PtPdSi4 (P4/mmm) was studied in HISS, where its calculated VBM–CBM gap equals 0.00 eV.

CaNb3O6 (Immm) was studied in HSE06, where its calculated VBM–CBM gap equals 0.47 eV.

Ca3BeON2 (P4/mmm) was studied in HSE06, where its calculated VBM–CBM gap equals 2.29 eV.

RaSr(O2)2 (C2/m) was studied in HSE06, where its calculated VBM–CBM gap equals 4.47 eV.

NaCl-type lanthanum monoxide (+3% (001) biaxial strain) was studied in HISS+SOC, where its calculated VBM–CBM gap equals 0.00 eV. Experiment gives unstrained LaO (NaCl type, Fm-3m) a band gap of 0 eV (metallic, no gap).

Y2Rh3IrSi4 (P-4m2) was studied in r2SCAN, where its calculated VBM–CBM gap equals 0.00 eV.

Within r2SCAN, Ti4Al (Imma) is found to have a calculated VBM–CBM gap of 0.00 eV.

Within r2SCAN, YPd2Cu2Ag (Imm2) is found to have a calculated VBM–CBM gap of 0.00 eV.

Within HSE06, Mg2C3 (C2/m) is found to have a calculated VBM–CBM gap of 2.30 eV.

TaWSe3S (Pm) was studied in rMS-RPBEl, where its calculated VBM–CBM gap equals 0.00 eV.

LaInSe2 (Amm2) was studied in HSE06, where its calculated VBM–CBM gap equals 0.32 eV.

KTiVF6 (C2/c) was studied in HSE06, where its calculated VBM–CBM gap equals 2.84 eV.

CaCuP (P6_3/mmc) was studied in HSE06 (remark: doubtful), where its calculated VBM–CBM gap equals 0.65 eV. When CaCuP (hexagonal, planar Cu-P sheets, P63/mmc) is measured, the band gap is 0.9 eV (film, optical transmission and reflection).

NaIn2SbO6 (R3) was studied in r2SCAN, where its calculated VBM–CBM gap equals 2.18 eV.

Within r2SCAN, ordered Sc0.25In0.5Al0.25N (R-3m) (under an applied pressure of 8 GPa) is found to have a calculated VBM–CBM gap of 2.24 eV.

Within PBEsol, chalcopyrite silver aluminum disulfide (-1.2% (110) biaxial strain) is found to have a calculated VBM–CBM gap of 1.85 eV. As measured, unstrained AgAlS2 (chalcopyrite, I-42d) has a band gap of 3.13 eV.